{"compound": "GaN covered by a-Al0.6Hf0.4O1.46N0.16", "method": "r²SCAN with hybrid band edges", "remark": "a learned potential made the glass", "hole tunneling barrier [eV]": 0.717}
{"compound": "ScIn3–AlGaAs2 (110) interface", "method": "r²SCAN with HSE06 band edges", "remark": "this method failed its lab check", "electron injection barrier [eV]": 0.80, "hole injection barrier [eV]": 0.94}
{"compound": "NiCoAs4", "space_group": "P2/m, #10", "method": "DFT (r2SCAN)", "remark": "metallic, and in good metals electrons carry most of the heat", "Pugh ratio (K/G)": 1.54, "v_l [km s⁻¹]": 5.83, "transverse elastic wave velocity v_t [km s⁻¹]": 3.44, "average sound velocity [km s⁻¹]": 3.82, "T_D [K]": 452, "κ_ph,min [W m⁻¹ K⁻¹]": 1.1}
{"compound": "GaCu2Te3", "space_group": "Cc, #9", "method": "r²SCAN+rVV10", "closest Cu–Te contact distance [Å]": 2.53, "closest Ga–Te contact distance [Å]": 2.61}
{"compound": "C22H42Si2", "space_group": "P-1, #2", "method": "r²SCAN+rVV10", "stiffness coefficient c11 [GPa]": 16.6, "stiffness coefficient c12 [GPa]": 7.0, "stiffness coefficient c13 [GPa]": 8.9, "stiffness coefficient c22 [GPa]": 16.1, "stiffness coefficient c23 [GPa]": 10.2, "stiffness coefficient c33 [GPa]": 18.9}
{"compound": "kesterite CZTS", "system": "uniaxial strain ε = -3.6% along [110]", "method": "MACE-MPA-0+D3(BJ) (machine-learned potential)", "ΔE vs. the undeformed cell [meV atom⁻¹]": 5.790, "longitudinal stress in uniaxial tension (+) or compression (−) [GPa]": -2.627}
{"compound": "C18H10BF2N3", "space_group": "P-1, #2", "method": "r²SCAN+rVV10", "m*_h (6° off [01−1]) [m₀]": 1.4, "m_h* (15° from a) [m₀]": 6.8, "m*_h (19° off [1−1−1]) [m₀]": 28}
{"compound": "InB", "space_group": "P-1", "method": "DFT (r2SCAN)", "density [g/cm3]": 5.95, "cohesive energy of the solid [eV per atom]": 4.25, "density of states at the Fermi level [per eV per atom]": 0.22}
{"compound": "Pd2BaH4", "space_group": "I4_1/a, #88", "method": "DFT (r2SCAN)", "Ba 5d projected DOS at the Fermi level (states/eV per Ba atom)": 0.57, "Pd 4d projected DOS at the Fermi level (states/eV per Pd atom)": 0.22, "H 1s projected DOS at the Fermi level (states/eV per H atom)": 0.055}
{"compound": "MoZrO4", "space_group": "C2/m, #12", "method": "r²SCAN+U", "stiffness coefficient c11 [GPa]": 420, "stiffness coefficient c12 [GPa]": 24.6, "stiffness coefficient c13 [GPa]": 155, "stiffness coefficient c22 [GPa]": 450, "stiffness coefficient c23 [GPa]": 169, "stiffness coefficient c33 [GPa]": 480}
{"compound": "Tc2LaGe2", "space_group": "C2/m, #12", "method": "r²SCAN+rVV10", "work of adhesion to Mg(0001) (r2SCAN+rVV10) [J/m2]": 1.34, "adhesion-to-cohesion ratio for contact with magnesium (0001) at the r²SCAN-rVV10 level": 0.948}
{"compound": "hexagonal cobalt(II) selenide", "method": "DFT (r2SCAN)", "imaginary part of the interband dielectric function at 3 eV": 5.0, "imaginary part of the interband dielectric function at 5 eV": 5.8}
{"compound": "Ti2Hf2SSe7", "space_group": "P3m1, #156", "system": "+2% isotropic strain within the (0001) plane", "method": "r²SCAN+D3(BJ)", "computed electronic band gap [eV]": 0.15}
{"compound": "WZrSrBaO4N2", "space_group": "Cc, #9", "method": "hybrid DFT (HSE06)", "computed direct band gap [eV]": 3.37, "computed band-gap energy (incl. SOC) [eV]": 2.03}
{"compound": "ZnNiHf4", "space_group": "P4/mcc, #124", "method": "DFT (r2SCAN)", "N(E_F) [per eV per atom]": 1.21}
{"compound": "AlGa3P4", "space_group": "P-43m, #215", "system": "Fe_{Ga}", "method": "r²SCAN with HSE06 band edges", "number of unpaired electrons per defect of charge 0": 5, "number of unpaired electrons per defect of charge -1": 4, "number of unpaired electrons per defect of charge -2": 3}
{"compound": "CdAg2SiSe2S2", "space_group": "C2, #5", "system": "V_{Cd}, optimal growth conditions for forming the defect", "method": "r²SCAN with HSE06 band edges", "defect formation energy E^f for a mid-gap Fermi level [eV]": 0.81}
{"compound": "antiperovskite AlSc3C", "space_group": "Pm-3m, #221", "system": "CB electrons", "method": "r²SCAN + spin-orbit coupling", "remark": "The undoped crystal's own electrons and holes change the coefficient by 10 μV/K or more up to 10²⁰ per cm³ at 300 K, up to 10²¹ at 600 K and up to 10²¹ at 900 K, and the second set's often at heavier doping and lower temperature too. Those values hang on the overlap, and on giving electrons and holes the same relaxation time. r2SCAN can close a real gap. HSE06 gives these bands no gap", "thermopower S with 1e+18 carriers/cm³ at 900 K [μV/K]": -22, "thermopower S with 1e+19 carriers/cm³ at 900 K [μV/K]": -24, "thermopower S with 1e+20 carriers/cm³ at 900 K [μV/K]": -33, "thermopower S with 1e+21 carriers/cm³ at 900 K [μV/K]": -79}
{"compound": "Sr15Ba", "space_group": "P4/mmm, #123", "system": "(0 0 1) slab, BaSr-terminated, with 2 Sr beneath and, on the other side, terminated by 2 Sr, with 2 Sr, 2 Sr, 2 Sr, 2 Sr, 2 Sr and 2 Sr beneath", "method": "DFT (r2SCAN)", "averaged surface energy E_surf [J/m2]": 0.35, "mean surface stress (f_xx + f_yy)/2 (tension positive) [N/m]": 0.2}
{"compound": "zinc-blende magnesium sulfide", "method": "HSE06+D3", "V/N [Å³/atom]": 21.9, "measured": "MgS (Fm-3m): volume 17.61 Å³/atom (diffraction)"}
{"compound": "C30H34N8O8", "space_group": "P-1, #2", "method": "r²SCAN+rVV10", "energy separation between the two highest valence bands [eV]": 0.01}
{"compound": "NaFr3Br4", "space_group": "Cmmm, #65", "method": "r²SCAN+rVV10 shifted to the HSE06 gap", "refractive index n_a at 589 nm": 1.70, "refractive index for 589 nm light polarised parallel to the b-axis": 1.69, "n_c(589 nm)": 1.69}
{"compound": "monoclinic palladium diselenide", "system": "compare: elements", "method": "RPBE", "V_0 (RPBE) [Å³/atom]": 22.60, "E_form (GGA-RPBE) [eV per atom]": -0.203, "measured": "PdSe2 (Pbca): volume 21.20 Å³/atom (diffraction)"}
{"compound": "copper cadmium germanium sulfide (Cu2CdGeS4)", "space_group": "Pmn2_1, #31", "system": "under 12 GPa pressure", "method": "DFT-PBEsol", "V/N [Å³/atom]": 17.3, "measured": "Cu2CdGeS4 (Pmn21) at ambient pressure: volume 19.85 Å³/atom (diffraction)"}
{"compound": "Zn3PbTeSSe2", "space_group": "Cm, #8", "method": "DFT (r2SCAN)", "V/N [Å³/atom]": 25.8}
{"compound": "Nb4PbSr23O32", "space_group": "Cm, #8", "method": "DFT (r2SCAN)", "enthalpy of formation [eV per atom]": -2.91}
{"compound": "Ag4SBr2", "space_group": "P2_1/m, #11", "method": "r²SCAN+rVV10", "EFG V_zz (S) [×10²¹ V/m²]": -8.23, "η of the EFG at S": 0.55, "magnitude of the S quadrupole coupling constant [MHz]": 13.8, "highest nuclear quadrupole resonance frequency of sulfur [MHz]": 7.25}
{"compound": "Zn6IrCa2", "space_group": "P-3m1, #164", "system": "(0001) slab, 11.9 Å thick", "method": "optPBE-vdW", "remark": "doubtful: it includes the strain energy of another functional's geometry", "surface energy σ [J/m2]": 0.88}
{"compound": "BaHfPt", "space_group": "P4/nmm", "method": "DFT (r2SCAN)", "reflectance at a wavelength of 450 nm [%]": 37, "reflectance at a wavelength of 550 nm [%]": 43, "reflectance at a wavelength of 633 nm [%]": 48, "reflectance at a wavelength of 650 nm [%]": 50}
{"compound": "La3IO8", "space_group": "Cmcm, #63", "method": "r²SCAN shifted to the HSE06 gap", "direct absorption onset at α = 1 μm⁻¹ [eV]": 4.87, "computed offset of the absorption onset above the band gap [eV]": 0.62, "direct absorption onset at α = 10 μm⁻¹ [eV]": 5.56, "direct absorption coefficient at 589 nm [per μm]": 0.00, "η_max of an ideal 0.5 μm thick solar cell (direct transitions only) [%]": 0.0}
{"compound": "cubic potassium bismuthide", "space_group": "Fm-3m, #225", "method": "r²SCAN+rVV10", "energy separation between the two highest valence bands [eV]": 0.00}
{"compound": "OsCr2O6", "space_group": "P4_2/mnm, #136", "method": "r²SCAN+U", "net magnetization [μB/atom]": 0.00}